DFT results

* RbVO(P<sub>2</sub>O<sub>7</sub>) (space group No. 14), titanium at the vanadium position: DFT-HSE06 charge-state transition level (+1/0) referenced to the VBM 1.18 eV, charge-state transition level (+1/0) under the CBM 2.31 eV, charge-state transition level (0/-1) referenced to the VBM 1.59 eV, charge-state transition level (0/-1) under the CBM 1.90 eV
* MgCdIn<sub>2</sub> (space group No. 123): G0W0@r2SCAN inelastic lifetime τ of 2 eV electrons in the G0W0 approximation 12.6 fs, electron IMFP at 2 eV (G0W0) 19.5 nm, electron IMFP at 5 eV (G0W0) 4.0 nm, G0W0 hole lifetime at 2 eV 9.4 fs, inelastic mean free path (IMFP) of 2 eV holes from G₀W₀ 13.4 nm
* C14H13AgN2O10 (space group P-1): DFT-HSE06 calculated E<sub>g</sub> (direct) 3.56 eV, calculated electronic band gap E<sub>g</sub> with SOC included 3.53 eV
* Zr<sub>3</sub>TaC<sub>2</sub>N<sub>2</sub> (space group No. 166): DFT-PBEsol V/N 12 Å3/atom
* CrRuCl<sub>6</sub> (space group No. 146): r2SCAN+U+rVV10 barrier height for layer gliding 1.11 meV Å⁻²
* Hf<sub>2</sub>MoCo (space group No. 123): DFT-r2SCAN maximum local spin magnetic moment μ<sub>spin</sub> within a sphere 1.28 Bohr magnetons
* Au<sub>3</sub>Sn<sub>4</sub>As (space group No. 65): DFT-r2SCAN plasma frequency ω<sub>p</sub> 6.46 eV, rms band velocity at the Fermi level 9.48 ×10⁵ m/s, resistivity–mean free path product (ρλ) 11.9 ×10⁻¹⁶ Ω m², minimum plasma frequency 6.10 eV, maximum plasma frequency 6.65 eV, ρλ along the most favorable axis 11.0 ×10⁻¹⁶ Ω m²
* Sr<sub>2</sub>Au<sub>7</sub>Sn (space group No. 115): DFT-r2SCAN colour parameter L* 81, redness (a*) -2, yellowness (b*) 14, CIE 1976 a,b chroma 15
* ErPt<sub>2</sub> Laves phase: HSE06+D3 V/N 17 Å3/atom [lab value: volume = 18.11 Å³/atom (diffraction)]
* LiGdNiGe (space group F-43m): DFT-r2SCAN Gd–Ni nearest-neighbor distance 2.73 angstrom, Li–Gd nearest-neighbor distance 2.73 angstrom, Ni–Ge nearest-neighbor distance 2.73 angstrom
* MoMnGaC (space group No. 164): DFT-r2SCAN V/N 12 Å3/atom
* GaMoSbO6 (space group P42nm): r2SCAN and HSE06 frequency of the most intense IR-active phonon 433 cm-1, integrated molar absorption coefficient of the strongest IR band 2840 km/mol, IR intensity summed over all modes 8832 km/mol, max. polar LO freq. 764 cm-1
* CaSnO<sub>3</sub> (space group No. 62), (010)-oriented surface, CaO-terminated, with O beneath and, on the other side, O-terminated, with Sn beneath: DFT-r2SCAN average surface energy 1.39 J/m², filled surface-state level above E<sub>v</sub> 0.35 eV, lowest empty surface level below the bottom of the conduction band 0.99 eV, isotropic part of the mean tensile surface stress 1.4 N/m
* LiZnH<sub>3</sub> (space group No. 11): r2SCAN+rVV10 energy above the hull (EAH) 41 meV/atom, cohesive energy E<sub>c</sub> 2.22 eV/atom, theoretical density 2.55 g cm⁻³
* ZrNb<sub>4</sub>Ir<sub>5</sub> (space group No. 123): DFT-r2SCAN average interband contribution to Im(ε) in the 800–2500 nm range 18
* Si2N2O (space group Cmc21), P on Si's site next to P on Si's site: DFT-HSE06 binding energy of the complex (positive means attraction) for Fermi level at the valence band maximum -0.86 eV, binding energy of the complex (positive means attraction) for Fermi level in the middle of the gap -0.86 eV, binding energy of the complex (positive means attraction) for neutral defects 3.31 eV
* Sr<sub>3</sub>Ta<sub>2</sub>O<sub>8</sub> (space group No. 166): DFT-PBEsol (remark: without LO-TO splitting) highest-frequency Γ mode without LO–TO splitting 890 cm-1
* La4P2Te (space group R-3m): r2SCAN+rVV10 unscreened free-carrier plasma energy ħω_p 2.73 eV, smallest principal value of unscreened ħω_p 1.84 eV, energy of the lowest-lying plasmon 11.92 eV, solar absorptance of an opaque sample 66 %, fraction of daylight transmitted by a 10-nm-thick film 60 %, hyperbolic bandwidth 0.00 eV
* CoPd<sub>3</sub>Cu<sub>2</sub> (space group No. 123), (100)-oriented surface, terminated by half a layer of CoCu<sub>2</sub>, with 3 Pd beneath: DFT-r2SCAN mean of the two principal surface stresses (tension positive) 1.7 N/m
* LaOBr(001) grown on Ag(100): r2SCAN+rVV10 (remark: this method missed its lab check) bulk static dielectric constant of the film material along the film normal 11.1, bulk-crystal electronic permittivity of the film material in the film's out-of-plane direction 4.27
* Ti3PdPt2Zn2Al (space group Amm2): DFT-r2SCAN calculated electronic band gap E<sub>g</sub> with SOC included 0.00 eV
* rock-salt CaS (space group No. 225), calcium vacancy, Δμ at the growth limit of lowest defect ΔH<sub>f</sub>: r2SCAN with HSE06 band edges defect formation energy ΔH<sub>D</sub>,q (q = -2, E<sub>F</sub> = E<sub>V</sub>) 4.63 eV
* ScAl<sub>3</sub>N<sub>4</sub> (space group No. 8), antisite aluminum on the scandium sublattice, Δμ at the growth limit of lowest defect ΔH<sub>f</sub>: r2SCAN with HSE06 band edges (remark: further charges may be stable; Its formation energy is below zero at every Fermi level, so either the crystal takes up this defect in bulk, or a competing phase that would limit it isn't listed) defect formation energy ΔH<sub>D</sub>,q (q = +2, E<sub>F</sub> = E<sub>V</sub>) -1.20 eV, defect formation energy ΔH<sub>D</sub>,q (q = +1, E<sub>F</sub> = E<sub>V</sub>) -1.77 eV, defect formation energy ΔH<sub>D</sub>,q (q = 0, E<sub>F</sub> = E<sub>V</sub>) -1.32 eV
* ZnO, ε_[1-100] = -1%, uniaxial: DFT-HSE06 calculated min. direct gap 2.342 eV [lab value: unstrained ZnO (wurtzite, P63mc): band gap = 3.2 eV]
* garnet-type Ca<sub>3</sub>In<sub>2</sub>Si<sub>3</sub>O<sub>12</sub>: DFT-r2SCAN rigidity modulus 71.0 GPa, Young's modulus E 183 GPa, lateral contraction ratio ν 0.29, theoretical density 4.44 g cm⁻³, modulus of hydrostatic compression 143 GPa, elastic anisotropy (universal index) 0.11
* LiTlNbCl<sub>6</sub> (space group No. 163): r2SCAN+rVV10 formation enthalpy -1.6 eV/atom
* Sm<sub>3</sub>Ga<sub>2</sub>Sn<sub>3</sub> (space group No. 63): DFT-r2SCAN rigidity modulus 40 GPa, Young's modulus E 101 GPa
* Sc<sub>6</sub>AlAs<sub>2</sub> (space group No. 189): DFT-r2SCAN partial DOS of Sc 3d states at E<sub>F</sub> per eV and Sc atom 0.63, partial DOS of Al 3p states at E<sub>F</sub> per eV and Al atom 0.12, partial DOS of As 4s states at E<sub>F</sub> per eV and As atom 0.002, partial DOS of As 4p states at E<sub>F</sub> per eV and As atom 0.043
* CaCoPN (space group No. 129): DFT-r2SCAN elastic stiffness constant C<sub>11</sub> 250 GPa, elastic stiffness constant C<sub>12</sub> 104 GPa, elastic stiffness constant C<sub>13</sub> 76.7 GPa, elastic stiffness constant C<sub>33</sub> 300 GPa, elastic stiffness constant C<sub>44</sub> 78.8 GPa, elastic stiffness constant C<sub>66</sub> 121 GPa
* a-Al<sub>2</sub>O<sub>3</sub>–Al<sub>3</sub>Ni interface: r2SCAN with HSE06 band edges (remark: a learned potential made the glass; doubtful) hole barrier height 4.69 eV
* Ra2La4CuPtO10 (space group Cmmm): DFT-r2SCAN magnetization M 0.1 μ_B/atom
* In<sub>3</sub>Sn<sub>2</sub> (space group No. 166): DFT-r2SCAN unscreened free-carrier plasma energy ħω_p 9.56 eV, smallest principal value of unscreened ħω_p 9.11 eV, energy of the lowest-lying plasmon 11.82 eV, −Re(ε)/Im(ε) at a wavelength of 633 nm 2.0, solar absorptance of an opaque sample 11 %, fraction of daylight transmitted by a 10-nm-thick film 12 %